First-principles data

formula & symmetry & theory & bulk modulus [GPa] & experiment \\
\hline
iron indium gallium oxide Fe$_3$In$_2$GaO$_9$ & P6$_3$/mcm, no. 193 & r2SCAN+U & 192 & - \\
Mg-Pd-Ga compound MgPd$_2$Ga & Cmcm, no. 63 & DFT (PBEsol) & 133 & - \\
Ti-Mo-Co compound Ti$_4$MoCo$_5$ & P4/mmm, no. 123 & DFT (r2SCAN) & 172 & - \\
yttrium zirconium nitride Y$_2$ZrN$_3$ & I4/mmm, no. 139 & DFT (r2SCAN) & 194 & - \\
bismuth palladium oxide BiPd$_3$O$_6$ & Cmmm, no. 65 & DFT (r2SCAN) & 187 & - \\
Rb2K4Co2O5 & P42/mnm & r2SCAN+U & 41 & - \\
Ca3Zn3Al8 & Immm & DFT (r2SCAN) & 61 & - \\
Ca2AgSi3 & Fmmm & DFT (r2SCAN) & 68 & - \\
Ca-Rh-In compound CaRhIn$_5$ & P4/mmm, no. 123 & DFT (r2SCAN) & 64 & - \\
rhombohedral arsenic telluride & - & r2SCAN+rVV10 & 34 & bulk modulus = 37 GPa (295 K, synchrotron powder XRD in a diamond anvil cell) \\
Y$_4$As$_3$Se & I4/mmm, no. 139 & r2SCAN+rVV10 & 86 & - \\
Y-Rh-Pt compound Y$_3$Rh$_2$Pt & P4/mmm, no. 123 & DFT (PBEsol) & 122 & - \\
hafnium titanium nitride Hf$_2$TiN$_3$ & I4/mmm, no. 139 & DFT (r2SCAN) & 276 & - \\
Ca5Si2Sb & I4/mcm & DFT (r2SCAN) & 44 & - \\
Mn-Zn-Al compound Mn$_2$ZnAl & Fm$\bar{3}$m, no. 225 & DFT (r2SCAN) & 80 & - \\
Ti6CrGa5 & Immm & SevenNet-0 (machine-learned potential) & 119 & - \\
In$_2$Si$_2$O$_7$ (indium disilicate) & P2$_1$/c, no. 14 & DFT (r2SCAN) & 157 & - \\
ytterbium gold antimonide YbAuSb & P6$_3$mc, no. 186 & DFT (r2SCAN) & 68 & - \\
NaMg$_3$AlMo$_5$O$_{20}$ & P$\bar{1}$, no. 2 & DFT (r2SCAN) & 69 & - \\
lanthanum gold antimonide La$_3$Au$_3$Sb$_4$ & I$\bar{4}$3d, no. 220 & DFT (r2SCAN) & 78 & - \\
tetragonal silver gallium sulfide & - & PBE+D3 & 68 & bulk modulus = 60 GPa (isothermal, static compression) \\
Sr$_3$CuO$_4$F & P4/mbm, no. 127 & r2SCAN+U & 99 & - \\
barium lanthanum manganese sulfide BaLa$_2$MnS$_5$ & I4/mcm, no. 140 & DFT (r2SCAN) & 59 & - \\
Ti8Sn4ON3 & P-3m1 & DFT (r2SCAN) & 135 & - \\
K$_5$(O$_2$)Br$_3$ & P4/mbm, no. 127 & r2SCAN+rVV10 & 18 & - \\
copper nickel vanadium oxide Cu$_2$NiV$_2$O$_8$ & P2$_1$/c, no. 14 & DFT (r2SCAN) & 120 & - \\
lanthanum iridium platinum telluride La$_8$Ir$_3$PtTe$_4$ & R$\bar{3}$m, no. 166 & r2SCAN+rVV10 & 68 & - \\
copper nickel oxide CuNi$_3$O$_6$ & Cmmm, no. 65 & DFT (r2SCAN) & 222 & - \\
Sr2LaIr & Amm2 & r2SCAN+rVV10 & 32 & - \\
PrAlO3 & R-3c & BLYP & 174 & - \\
lithium thallium bromide Li$_3$Tl$_2$Br$_5$ & C2/m, no. 12 & PET-MAD-S 1.6 (machine-learned potential) & 19 & - \\
Sr$_2$Ca$_2$P$_2$O & I4/mmm, no. 139 & r2SCAN+rVV10 & 63 & - \\